At the HSE06 level, CaGa2O4 (P21/c) shows a volume per atom of 13.4 Å3/atom. Measurements on CaGa2O4 (P21/c) find a volume of 13.29 Å³/atom (diffraction). According to r2SCAN, CaCr2Al10 (No. 129) has a largest magnetic moment from the spin density integrated over an atomic sphere of 2.40 μ_B, an average spin splitting within 1 eV below the valence band maximum of 0.046 eV, a mean spin-splitting energy over the first 1 eV of the unoccupied bands of 0.054 eV, a maximum current spin polarization of 37 % and a min E(other magnetic orders) − min E(altermagnetic orders) of 13 meV per magnetic atom. According to MACE-MPA-0 (machine-learned potential), CsKAgSb (No. 11) (-2.4% biaxial strain in the (001) plane) has a lowest zone-center optical phonon frequency (negative if imaginary) of 32.06 cm-1. According to r2SCAN, Ni6RhIr (No. 187) has an electric field gradient Vzz at Rh of 0.92 ×10²¹ V/m² and an EFG asymmetry (Rh) of 0.00. According to HSE06, VNi5 (No. 65) has a computed band gap of 0.00 eV. According to r2SCAN+U, NaMnMoF6 (No. 163) has a saturation magnetic polarisation Js of 0.75 T. According to r2SCAN, Ca8AsP5 (No. 82) has an average imaginary part of the interband relative permittivity (800–2500 nm) of 8.9. According to r2SCAN, AgHg2GaS4 (No. 121) has a B0 of 63 GPa. At the PBEsol level, La5Ag (No. 123) (+3% biaxial strain in the (110) plane, other dimensions held) shows a lowest zone-center optical phonon frequency (negative if imaginary) of 38.60 cm-1. At the HSE06 level, CsLiRe2O8 (P-3m1) shows a computed band gap of 5.82 eV. At the r2SCAN level, CuNiSe4 (No. 12) shows a ΔHf of -0.17 eV/atom. At the r2SCAN+rVV10 level, Rb2KGaBr4 (No. 10) shows a distance to the convex hull of 83 meV per atom, a crystal binding energy relative to isolated atoms of 3.03 eV/atom and a crystallographic density Dx of 3.44 g/cm^3. According to r2SCAN+U+rVV10, Cs2InTiI6 (No. 12) has an E(VB) − E(VB−1) in the spin channel of the valence-band maximum of 0.13 eV. According to PBEsol, La4Pd2Zn2BC (No. 139) (+1.2% uniaxial strain along [100]) has a lowest zone-center optical phonon frequency (negative if imaginary) of -28.20 cm-1. According to r2SCAN+rVV10, Y4C5(010)/InTe(111) has a W_sep of 1.91 J m⁻², a shortest interfacial contact distance of 2.21 Å and a work function difference (Y4C5 minus InTe) of -1.88 eV. At the r2SCAN level, HfTaVC2 (No. 5) shows a N(E) within ~0.4 eV of EF of 0.346 states/eV per atom, a highest phonon frequency at q = 0 for the cell used in the calculation of 822.7 cm-1 and a HfV2C2–HfTa2C2 mixing energy (Immm endmembers as reference) of 35.69 meV per atom.